Computed values

| crystal | space group | theory | result | measured |
|---|---|---|---|---|
| Na2LiNp3Se6 | No. 12 | r2SCAN+rVV10 | spontaneous magnetization 0.45 T | - |
| YAl | Cmcm | r2SCAN meta-GGA | spontaneous magnetization 0.065 T; spin polarization ratio at the Fermi level 29 % | - |
| Ra2NiNpO6 | Fm-3m | r2SCAN+U | spontaneous magnetization 0.23 T | - |
| C14 PuOs2 | - | r2SCAN meta-GGA | spontaneous magnetization 0.88 T; spin polarization ratio at the Fermi level 27 % | - |
| Y2Ni3Zn | No. 69 | r2SCAN meta-GGA | spontaneous magnetization 0.050 T; spin polarization ratio at the Fermi level -12 % | - |
| V2FePtN | No. 123 | r2SCAN meta-GGA | spontaneous magnetization 0.17 T; spin polarization ratio at the Fermi level -24 % | - |
| CrNbMoO6 | C2/c | r2SCAN+U | spontaneous magnetization 0.59 T | - |
| La4AgZn | No. 123 | r2SCAN meta-GGA | spontaneous magnetization 0.14 T; spin polarization ratio at the Fermi level -8 % | - |
| Li6Eu5Sn9 | Cmcm | r2SCAN meta-GGA | spontaneous magnetization 0.16 T; spin polarization ratio at the Fermi level -2 % | - |
| LiNpHfS4 | No. 74 | r2SCAN meta-GGA | spontaneous magnetization 0.28 T; spin polarization ratio at the Fermi level 86 % | - |
| Fe3Ni4Zn | No. 47 | r2SCAN meta-GGA | spontaneous magnetization 1.43 T; spin polarization ratio at the Fermi level -47 % | - |
| NaBeCrTe3 | No. 63 | r2SCAN+rVV10 | spontaneous magnetization 0.23 T; spin polarization ratio at the Fermi level 78 % | - |
| PuNi3-type YNi3 | - | r2SCAN meta-GGA | spontaneous magnetization 0.14 T; spin polarization ratio at the Fermi level -36 % | saturation moment per atom 0.03 μB (magnetic measurement) |
| YbNp(PO4)2 | No. 5 | r2SCAN meta-GGA | spontaneous magnetization 0.23 T; spin polarization ratio at the Fermi level 100 % | - |
| Ca3CoRhO6 | R-3c | r2SCAN meta-GGA | spontaneous magnetization 0.36 T | saturation moment per atom 0.3636 μB (in a saturating field, field-induced saturation magnetisation) |
| Eu4P2I3 | No. 164 | r2SCAN+rVV10 | spontaneous magnetization 1.06 T; spin polarization ratio at the Fermi level 100 % | - |
| Ti2V3Cr | R-3m | r2SCAN meta-GGA | spontaneous magnetization 0.27 T; spin polarization ratio at the Fermi level -63 % | - |
| KSrMnO4 | No. 19 | r2SCAN+U | spontaneous magnetization 0.22 T | - |
| NaTi2(P2O7)2 | P1 | r2SCAN+U | spontaneous magnetization 0.044 T | - |
| RbK2PuBr6 | No. 14 | r2SCAN+rVV10 | spontaneous magnetization 0.16 T | - |
| Ba6In2O | P21/c | r2SCAN meta-GGA | spontaneous magnetization 0.029 T; spin polarization ratio at the Fermi level 7 % | - |
| ZnVO3 | No. 2 | r2SCAN meta-GGA | spontaneous magnetization 0.22 T | - |
| Cs3K2UO6 | No. 12 | r2SCAN meta-GGA | spontaneous magnetization 0.046 T; spin polarization ratio at the Fermi level -99 % | - |
| LiScPaS4 | Imma | r2SCAN meta-GGA | spontaneous magnetization 0.070 T | - |